{"compound": "chalcopyrite CdGeAs2", "space_group": "I-42d", "system": "Ru substituting for Ge, 10% Ru", "lab value": "undoped CdGeAs2 (I-42d): band gap 0.57 eV", "method": "hybrid DFT (HSE06)", "theoretical widest gap near the Fermi level [eV]": 0.674, "theoretical gap between filled and empty levels [eV]": 0.674}
{"compound": "CoBaO₂", "space_group": "P3₁21, No. 152", "method": "hybrid DFT (HSE06)", "theoretical band gap [eV]": 2.57}
{"compound": "RhLi₃H₄", "space_group": "Cmcm, No. 63", "method": "r2SCAN + SOC", "remark": "The undoped crystal's own electrons and holes change the coefficient by 10 μV/K or more up to 10¹⁹ per cm³ at 600 K and up to 10²⁰ at 900 K, and the second set's often at heavier doping and lower temperature too. Those values, of which some even have their sign reversed, hang on the gap, and on giving electrons and holes the same relaxation time. r2SCAN usually makes a gap too narrow. HSE06 gives these bands a gap of 1.00 eV", "undoped conductivity over relaxation time (c, 300 K) [×10¹⁸ per Ω m s]": 6.2e-05, "undoped conductivity over relaxation time (c, 600 K) [×10¹⁸ per Ω m s]": 0.021, "undoped conductivity over relaxation time (c, 900 K) [×10¹⁸ per Ω m s]": 0.17}
{"compound": "SnZnF₆", "space_group": "R3̄, No. 148", "system": "zinc on the tin site", "method": "DD-RSH-CAM", "transition level above valence band (-1/-2) [eV]": 5.35, "transition level below conduction band (-1/-2) [eV]": 5.40}
{"compound": "MgRa₂Cl₆", "space_group": "P2₁/c, No. 14", "method": "r2SCAN+rVV10", "isochoric specific heat at 298 K [J/(g K)]": 0.309}
{"compound": "IrTi₂N", "space_group": "R3̄m, No. 166", "method": "DFT (r2SCAN)", "resistivity times mean free path along worst axis [×10⁻¹⁶ Ω m²]": 19.3}
{"compound": "Al₃CuGd", "space_group": "I4mm, No. 107", "method": "DFT (r2SCAN)", "electrons per atom (filled shells, Gd 5d)": 2.4, "band centre from the Fermi level (filled shells, Gd 5d) [eV]": -2.17, "electrons per atom (filled shells, Gd 4f)": 7.0, "band centre from the Fermi level (filled shells, Gd 4f) [eV]": -5.34, "electrons per atom (filled shells, Cu 3d)": 9.7, "band centre from the Fermi level (filled shells, Cu 3d) [eV]": -3.86}
{"compound": "NpAg₂Rb₃Br₉", "space_group": "P3̄m1, No. 164", "method": "r2SCAN+rVV10 shifted to the HSE06 gap", "refractive index at 589 nm (across c)": 1.77, "refractive index at 589 nm (along c)": 1.82}
{"compound": "ScAgAl2", "space_group": "Pnma", "method": "DFT (r2SCAN)", "reflectance (450 nm) [%]": 57, "reflectance (550 nm) [%]": 61, "reflectance (633 nm) [%]": 60, "reflectance (650 nm) [%]": 60}
{"compound": "RuDy₂B₆", "space_group": "Pbam, No. 55", "method": "DFT (r2SCAN)", "resistivity times mean free path along worst axis [×10⁻¹⁶ Ω m²]": 112}
{"compound": "Ba2Ag5AmS6", "space_group": "C2/m", "method": "DFT (r2SCAN)", "site moments (Am) [μB]": 5.89}
{"compound": "Ga₂AuRh₄Cr", "space_group": "P4/mmm, No. 123", "method": "r2SCAN + SOC", "magnetic anisotropy constant [MJ/m³]": -0.82, "magnetic anisotropy energy [meV per magnetic atom]": -0.58}
{"compound": "Co₃SnGe₂", "space_group": "P6/mmm, No. 191", "method": "DFT (LDA)", "remark": "without LO-TO splitting", "highest zone-center phonon [cm-1]": 328}
{"compound": "HfZrCu2Ga2", "space_group": "P-6m2", "method": "DFT (r2SCAN)", "interband ε2 (3 eV)": 11, "interband ε2 (5 eV)": 12}
{"compound": "Li2SrAg2Sb2", "space_group": "R-3m", "system": "(10-14) surface", "method": "DFT (r2SCAN)", "work function [eV]": 3.22}
{"compound": "(001)-oriented EuLiSb surface", "space_group": "Pnma, No. 62", "system": "Eu termination above Sb", "method": "r2SCAN+rVV10", "outer atoms move out from slab middle (Eu) [Å]": -0.14}